Computed values

DFT (r2SCAN) predicts that ScPd4 in Imma, #74 has an unscreened Drude plasma energy of 4.14 eV, a smallest principal value of unscreened ħω_p of 3.27 eV, an energy of the lowest-lying plasmon of 9.28 eV, a plasmonic figure of merit −ε′/ε″ at 633 nm of 0.02, a solar absorptance of an opaque sample of 40 % and a light transmittance τ_v of a 10 nm layer of 18 %.
DFT (LDA) gives SrAuP in P-6m2, #187 a DOS near E_F (about ±0.2 eV) of 0.273 states/eV per atom and an average band velocity magnitude at E_F of 3.929 10⁵ m/s.
r2SCAN with HSE06 band edges gives a film of crystalline WN on a-HfO2, with 7 interfacial O atoms per nm² (remark: a learned potential made the glass; doubtful) a φ_Bp of 3.074 eV.
DFT (r2SCAN) predicts that Hf2NbNi in P4/mmm, #123 has a bandwidth of hyperbolic dispersion of 0.00 eV and a mean imaginary part of the interband dielectric function from 800 to 2500 nm of 60.
DD-PBE0 gives Te substituting for Cu in CuCNS in P63mc (1 in 8) a calculated widest band gap in the vicinity of the Fermi level of 1.389 eV, a calculated occupied-unoccupied gap of 1.252 eV, a cell spin magnetic moment of 1 μB and a maximum local spin moment of 0.495 μB. In the lab, undoped CuCNS (P63mc) shows a band gap of 3.6 eV.
DFT (r2SCAN) predicts that TiMo2RuN4 (11-20) in P-3m1, #164 (d_slab = 5.7 Å) has an E_surf of 2.20 J m⁻².
HSE06+SOC predicts that CaAu2SnS4 in I222, #23 has an undoped Seebeck coefficient at 900 K in the density-of-states scattering model of -447 μV/K.
hybrid DFT (HSE06) predicts that a Ge_As center in LiAsF6 in R-3, #148 (remark: further charges may be stable) has an ε(0/1-) − E_v of 1.97 eV and an E_c − ε(0/1-) of 6.41 eV.
DFT (r2SCAN) predicts that Ca2MgTcO6 in P21/c, #14 has a 4d-projected electron count per Tc site in the occupied bands of 4.4, a centre of gravity of the occupied Tc 4d states with respect to the Fermi energy of -5.68 eV, a 2p-projected electron count per O site in the occupied bands of 5.1 and a centre of gravity of the occupied O 2p states with respect to the Fermi energy of -3.65 eV.
r2SCAN+rVV10 with HSE06 band edges predicts that cubic BaO(100) on top of cubic GaP(110), lattice match 2 has a valence-band edge of BaO above that of GaP of -0.972 eV and a conduction-band edge of BaO above that of GaP of 0.0422 eV.
r2SCAN+U gives Mn2ZrF8 in C2/m an energy above hull (E_hull) of 61 meV/atom and a ρ of 4.03 g/cm3.
BLYP gives La2YCu3O6 in C2/m (remark: doubtful: it includes the strain energy of another functional's geometry) a formation energy per atom of -2.52 eV per atom.
r2SCAN+rVV10 gives orthorhombic TiGe2(010) deposited on orthorhombic GeS(100) (remark: this method failed a lab check: work of separation) an ideal work of separation (W_sep) of 0.58 J m⁻².
DFT (r2SCAN) gives Zr3Ni2CuSn3 in P3m1 a ρ of 7.74 g/cm3, a ΔE vs. competing phases of 26 meV/atom, a cohesive energy of the solid of 5.07 eV per atom and a density of states at the Fermi level of 0.32 per eV per atom.
DFT (r2SCAN) predicts that SrIn5 in Cmmm, #65 has a closest In–In contact distance of 3.09 Å and a NN Sr–In separation of 3.45 Å.
DFT (r2SCAN) predicts that chi-WCo3 has a formation energy per atom of 0.09 eV per atom.
r2SCAN and HSE06 predicts that Gd7YO12 in I212121 (remark: signs depend on the cell's orientation) has a d14 coefficient of 0.0 pC/N, a d25 coefficient of 0.0 pC/N and a d36 coefficient of 0.1 pC/N.
DFT (r2SCAN) predicts that Ti4O5N2 in P-1 has a volume per atom of 10.5 Å³ per atom.
DFT (r2SCAN) gives YRhZn in Pnma, #62 a NN Rh–Zn separation of 2.60 Å and a NN Y–Rh separation of 2.90 Å.
DFT (r2SCAN) predicts that BN in F-43m, #216 (+1.6% (110) biaxial strain) has a ρ of 3.396 g/cm3, an average nearest-neighbor distance of 1.569 Å, a smallest first-neighbour distance of boron of 1.569 Å, a maximum first-shell bond length around boron of 1.590 Å and a strain along the (110) plane normal of -0.325 %. Experiment gives unstrained BN (cubic, F-43m) a density of 3.4 g/cm³.
DFT (r2SCAN) gives Ni4ZnAl3 in P4/mmm, #123 an interband part of Im ε(ω) at a photon energy of 0.5 eV of 55, an interband part of Im ε(ω) at a photon energy of 0.75 eV of 15, an interband part of Im ε(ω) at a photon energy of 1 eV of 7.8, an interband part of Im ε(ω) at a photon energy of 1.25 eV of 7.6, an interband part of Im ε(ω) at a photon energy of 1.5 eV of 7.6 and an interband part of Im ε(ω) at a photon energy of 2 eV of 8.0.
DD-RSH-CAM gives Mg2C3 in C2/m, #12 (ε_[001] = +3.6%, uniaxial) a calculated minimum direct band gap of 3.020 eV.
hybrid DFT (HSE06) gives RbAcCoO4 in P21/m, #11 a maximum absolute local magnetic moment on Co (atomic-sphere integration) of 3.02 μB and a maximum absolute local magnetic moment on O (atomic-sphere integration) of 0.41 μB.
r2SCAN+SOC predicts that KGaCl4 in Pnma, #62 has a valence-band spin splitting Δ_v of 0.00 meV, a k-linear spin-splitting coefficient of the valence band of 0.00 eV Å, a conduction-band spin splitting Δ_c of 0.00 meV and a conduction-band spin-splitting coefficient α of 0.00 eV Å.